First-principles data

compound  symmetry  case  theory  remark  result  measured
In2SnS  I-42d  -  r2SCAN+rVV10, harmonic  -  min ω_opt(Γ) (r2SCAN, < 0 if imaginary) 40 cm-1; ω_max(Γ) (r2SCAN, no LO-TO splitting) 232 cm-1; lowest cell-doubling phonon frequency (r2SCAN, negative if imaginary) 31 cm-1; largest imaginary phonon frequency (r2SCAN, given as negative, 0 if none) 0 cm-1; maximum phonon frequency (r2SCAN) 251 cm-1; r2SCAN phonon frequency averaged over all modes 137 cm-1  -
Co₂Pt₆Cu₅Ni₃  C2, No. 5  -  MACE-MPA-0 (machine-learned potential)  -  compression modulus 186 GPa  -
a-Si₃₃.₃₃O₆₆.₆₇  -  Hᵢ  DFT-HSE06  this method missed its lab check; a learned potential made the glass; HSE06 spreads holes too much in silica; only 5 of 12 sites gave a value  spread (1σ) across sites of the vertical defect level above E_v for charge 0 to -1 0.09 eV  -
FeIr₂Rh  I-4m2, No. 119  -  HISS  -  calculated band-gap energy 0.00 eV  -
Ca₂ZnNi₂  Immm, No. 71  -0.8% (100) biaxial strain  DFT (LDA)  -  density of states N(E) averaged over approximately E_F ± 0.2 eV 0.512 states/eV per atom  -
FeCo₂AlC  P4/mmm, No. 123  -1% (100) biaxial strain  WC  -  density of states N(E) averaged over approximately E_F ± 0.2 eV 0.733 states/eV per atom; spin polarization ratio near the Fermi energy -36.24 %; maximum site-projected spin moment 0.515 μB  -
Li₃Sb(111) deposited on TeO₂(100)  -  -  r2SCAN+rVV10  -  work of separation (WoS) 1.67 J/m²; shortest nearest-neighbour distance across the interface 1.84 angstrom; interfacial dipole -0.21 eV  -
RbK5I6  C2/m  -  r2SCAN+rVV10  -  mean Bader charge on rubidium atoms 0.81 e; mean Bader charge on potassium atoms 0.83 e; mean Bader charge on iodine atoms -0.83 e  -
ScCo2Sn  Fm-3m  +3% biaxial strain in the (001) plane  DFT-r2SCAN  -  wavenumber of the lowest-lying optical phonon at the Brillouin zone centre (negative if imaginary) 160.3 cm-1  -
scheelite-type lutetium orthovanadate  -  -0.8% (001) biaxial strain  DFT-PBEsol  -  electron band mass 2.06 m₀  -
glauberite sodium calcium sulfate  -  -  r2SCAN shifted to the HSE06 gap  -  RI at 589 nm (close to the ab-plane normal) 1.56; n (λ = 589 nm, E at 6° to a) 1.58; real part of the refractive index for E ∥ b at 589 nm 1.59  refractive index = 1.535 (glauberite, single crystal, at 589 nm, optically anisotropic)
Sc3GeN  Pm-3m  -  DFT-r2SCAN  -  unscreened Drude plasma energy 4.06 eV; first (lowest) plasmon energy 15.15 eV; localized surface plasmon resonance quality factor −ε_1/ε_2 at 633 nm 0.14; fraction of incident sunlight absorbed by an opaque specimen 52 %; visible transmittance T_vis at a film thickness of 10 nm 50 %; average interband ε₂ between 800 and 2500 nm 18  -
In₃UI₂Cl₆  C2/m, No. 12  -  DFT-HSE06  -  calculated E_g^dir 0.63 eV  -
Ba₃Mo₂O₈  C2, No. 5  -  r2SCAN+U  -  E_form -2.65 eV atom⁻¹  -
LaOF(100) covered by Te₃SeO₈(001)  -  -  r2SCAN+rVV10 with HSE06 band edges  -  valence band offset ΔE_v (positive if lower in LaOF) 0.24 eV; conduction band offset ΔE_c (positive if lower in LaOF) -2.24 eV  -
iron platinum  Amm2, No. 38  -  DFT-PBEsol  -  net magnetic moment μ 1.59 μB per atom  FePt (P4/mmm): saturation moment per atom = 1.7 μB (magnetization)